First-principles data

With r2SCAN, we obtain for LaAu2InGe (P4/nmm) a calculated band gap with spin-orbit coupling of 0.00 eV.
With r2SCAN, we obtain for tetragonal SnY2CaN (P4/mmm) a calculated band gap with spin-orbit coupling of 0.00 eV.
With r2SCAN, we obtain for tetragonal CuFeSb (P4/nmm) a calculated band gap with spin-orbit coupling of 0.00 eV.
Calculations on triclinic Pu2HgF7 (P-1) with r2SCAN+U yield a calculated band gap with spin-orbit coupling of 0.00 eV.
With r2SCAN, we obtain for HfCu3Si2 (C2/m) a calculated band gap with spin-orbit coupling of 0.00 eV.
With HSE06, we obtain for trigonal Au2ScYSi2 (P3m1) a calculated band gap with spin-orbit coupling of 0.00 eV.
With r2SCAN, we obtain for monoclinic Sn3Rh2La2 (C2/m) a calculated band gap with spin-orbit coupling of 0.00 eV.
With r2SCAN, we obtain for CaPt2GeSi (P4/nmm) a calculated band gap with spin-orbit coupling of 0.00 eV.
Calculations on ullmannite NiSbS with HSE06 yield a calculated band gap with spin-orbit coupling of 0.00 eV. In experiments on it, the band gap is 0 eV (metallic, no gap).
With r2SCAN, we obtain for rhombohedral Pu3PaNa4S8 (R-3m) a calculated band gap with spin-orbit coupling of 0.00 eV.
With HSE06, we obtain for a random solid solution of Mg0.25Zn0.75Se (P63mc) a calculated band gap with spin-orbit coupling of 2.63 eV and a calculated gap bowing of 0.33 eV.
With r2SCAN, we obtain for Au5Zn3 (Cmmm) a calculated band gap with spin-orbit coupling of 0.00 eV.
Calculations on rhombohedral Bi2YLa (R-3m) with HSE06 yield a calculated band gap with spin-orbit coupling of 0.00 eV.
With r2SCAN, we obtain for hexagonal Pt3Er5 (P63/mcm) (remark: 4f levels left out) a calculated band gap with spin-orbit coupling of 0.00 eV.
With HSE06, we obtain for trigonal In2Te (P-3m1) a calculated band gap with spin-orbit coupling of 0.00 eV.
With r2SCAN+rVV10, we obtain for monoclinic Bi4Pt3 (C2/m) a calculated band gap with spin-orbit coupling of 0.00 eV.